DFT results

Compound, Space group, Case, Theory, Remark, Result, expt.
Ti2PdAu6, C2/m, -, DFT (r2SCAN), -, average volume per atom 17 Å^3/atom, -
C7H12NO5P, No. 2, -, r²SCAN+rVV10, -, distance to the convex hull 138 meV per atom; atomisation energy per atom 4.65 eV atom⁻¹; density 1.64 g/cm^3, -
ZnSiSb2, No. 122, -, Boltzmann equation in r²SCAN+rVV10, -, "Wigner coherence term as a fraction of the total lattice thermal conductivity at 300 K (r2SCAN, Boltzmann transport) 0.62 %; lattice thermal conductivity anisotropy ratio κ_max/κ_min at 300 K (BTE, r2SCAN) 1.07; minimum over directions of the lattice thermal conductivity κl at 300 K from r2SCAN Boltzmann transport 20.45 W/(m K); average frequency-normalised phonon linewidth at 300 K (Boltzmann transport, r2SCAN) 0.56 %; isotropic average of the lattice thermal conductivity tensor at 300 K (Boltzmann transport, r2SCAN meta-GGA) 21.33 W/(m K)", -
hexagonal-diamond germanium, No. 194, (11-20)-plane biaxial strain: +2.4%, AM05, without LO-TO splitting, highest optical phonon frequency at Γ 278 cm-1, "unstrained Ge (4-layer polytype, P63/mmc): highest zone-centre phonon = 299 cm⁻¹ (powder, Raman)"
Ti4AlSb, No. 12, -, DFT (r2SCAN), -, elastic stiffness C44 93.1 GPa; elastic stiffness C55 70.6 GPa; elastic stiffness C66 106 GPa; elastic stiffness C15 -2.4 GPa; elastic stiffness C25 -7.7 GPa; elastic stiffness C35 13.5 GPa, -
zirconium trisulphide, No. 11, evaluated at temperature T = 300 K, r²SCAN+rVV10, -, median vg of heat-carrying phonons along the κ_max direction 2.9 km/s; median lifetime of the phonons responsible for heat conduction along the easiest heat-flow direction 19 ps, -
Na3Cd2TcO6, No. 12, -, DFT (r2SCAN), -, distance to the convex hull 29 meV per atom; atomisation energy per atom 3.97 eV atom⁻¹; density 5.48 g/cm^3, -
Pt5Au3Zn4, No. 10, -, DFT (LDA), -, net magnetization 0.0 μ_B/atom, -